Simulation summary

tetragonal Zn$_{12}$Sc (110) [I4/mmm] (a half-occupied layer of Zn termination above 2 Zn and 2 Zn) was studied in r2SCAN meta-GGA, where its tensile surface stress τ averaged over in-plane directions equals 2.0 N/m.
Within r²SCAN+rVV10, melt-quenched amorphous Se-Sb-Ge (30 at.% Sb and 9 at.% Ge, balance Se) (remark: a learned potential made the glass) is found to have a volumetric mass density of 4.97 g/cm^3.
perovskite BiSrO$_3$ ((010) plane strained biaxially by +3%) was studied in r2SCAN meta-GGA, where its volume equals 16.1 Å³/atom. When unstrained BiSrO3 (P21/c) is measured, the volume is 15.38 Å³/atom (diffraction).
Within r²SCAN+rVV10, monoclinic AgC$_2$O$_2$ [P2$_1$/c] is found to have a C46 of -2.5 GPa.
Within r2SCAN meta-GGA, Na2AuCoO4 [Pm] (at 2 GPa) is found to have a magnetization M of 0.00 μB per atom.
rhombohedral Mo$_2$Ta$_2$O$_{11}$ [R-3m] was studied in r²SCAN+rVV10, where its effective hole mass parallel to the ab plane equals 2.4 m_0 and its effective hole mass along the crystallographic c axis equals 17 m_0.
the GaAs–In$_{0.4375}$Al$_{0.5625}$P heterointerface (substrate: GaAs(001)) was studied in HSE06 + SOC, where its VBM of GaAs relative to In$_{0.4375}$Al$_{0.5625}$P equals 0.803 eV, its calculated energy gap of GaAs equals 1.304 eV and its calculated energy gap of In$_{0.4375}$Al$_{0.5625}$P equals 2.177 eV.
Within DFT-LDA, monoclinic Li$_2$RbCs$_3$P$_2$ [Pm] is found to have a volume of 31.3 Å³/atom.
Within DFT (PBEsol), rhombohedral InLaS$_2$ [R-3m] is found to have a directional harmonic mean hole mass ⟨1/m$_h$*⟩⁻¹ of 0.349 m_0.
Within r²SCAN+rVV10, tetragonal C$_{28}$H$_{32}$ClCuN$_8$S$_4$ [I-4] is found to have an EFG tensor eigenvalue V$_{zz}$ for Cu of 0.00 ×10²¹ V/m², an EFG tensor eigenvalue V$_{zz}$ for S of 21.1 ×10²¹ V/m², an EFG asymmetry (S) of 0.22, a magnitude of C$_Q$(S) of 35.3 MHz, a max. NQR freq. (S) of 17.8 MHz and an EFG tensor eigenvalue V$_{zz}$ for Cl of -2.62 ×10²¹ V/m².
Within LAK, orthorhombic MoCr$_4$Ti$_2$Ta [Pmmm] is found to have a calculated band gap of 0.00 eV.
BaS2 [Immm] was studied in r²SCAN+rVV10, where its volume equals 30.1 Å³/atom. In the lab, BaS2 (C2/c) shows a volume of 29.04 Å³/atom (diffraction).
Within PET-OMAD-S (machine-learned potential), AlSb (P = 2 GPa) is found to have a volume of 28.1 Å³/atom. Measurements on AlSb (F-43m) at ambient pressure find a volume of 28.86 Å³/atom (diffraction).
Within r²SCAN+U, a disordered solid solution of La$_2$NiPt$_{0.25}$Mn$_{0.75}$O$_6$ [P2$_1$/c] is found to have an E$_f$ of -2.74 eV atom⁻¹.
Within HSE06 hybrid DFT, Sr3MnFeO7 [I4mm] is found to have a calculated band gap of 0.79 eV.
tetragonal Ga$_6$IrY [P4/mmm] was studied in r2SCAN meta-GGA, where its Drude plasma energy ħΩ_p equals 5.33 eV, its r.m.s. Fermi speed equals 8.31 ×10⁵ m/s, its resistivity–mean free path product (ρλ) equals 15.0 ×10⁻¹⁶ Ω m², its min. plasma freq. equals 4.98 eV, its Drude plasma energy (maximum over directions) equals 5.50 eV and its ρλ product along the best axis equals 13.9 ×10⁻¹⁶ Ω m².
orthorhombic Ga$_5$Co$_2$La (010) [Immm] (film 10.2 angstroms in thickness) was studied in HSE06 hybrid DFT, where its WF equals 3.91 eV.
Within r2SCAN meta-GGA, monoclinic WSrO$_4$ [P2$_1$/c] is found to have a volume of 15.7 Å³/atom.
Within HSE06 hybrid DFT, tetragonal SnPtO$_4$ [I4$_1$md] is found to have a calculated E$_g$^dir of 2.65 eV.
Within r2SCAN meta-GGA, a-Fe-Co-B (33 at.% Co and 28 at.% B, balance Fe) (remark: a learned potential made the glass) is found to have a volumetric mass density of 7.62 g/cm^3.
AgCu$_2$PS$_4$(010) (Pmn2$_1$) on a La$_2$SiO$_5$(10-1) (P2$_1$/c) substrate was studied in r²SCAN+rVV10 with HSE06 band edges, where its VBM of AgCu$_2$PS$_4$ relative to La$_2$SiO$_5$ equals 1.47 eV and its CBM of AgCu$_2$PS$_4$ relative to La$_2$SiO$_5$ equals -2.28 eV.
Within DFT (PBEsol), Nb4Mn6CoSi [P-3m1] is found to have a volume of 12.7 Å³/atom.
tetragonal AgMnTi$_2$ [P4/mmm] was studied in r2SCAN meta-GGA (remark: metallic, and in good metals electrons carry most of the heat), where its B/G ratio equals 3.00, its P-wave velocity V$_P$ equals 5.34 km s⁻¹, its transverse sound velocity equals 2.57 km s⁻¹, its mean sound velocity v$_m$ equals 2.88 km s⁻¹, its T$_{Debye}$ equals 347 K and its κ$_L$,min equals 0.95 W m⁻¹ K⁻¹.
tetragonal MnCo$_3$N$_4$ [I-42m] was studied in HSE06 hybrid DFT, where its calculated band gap in one spin channel equals 0.77 eV.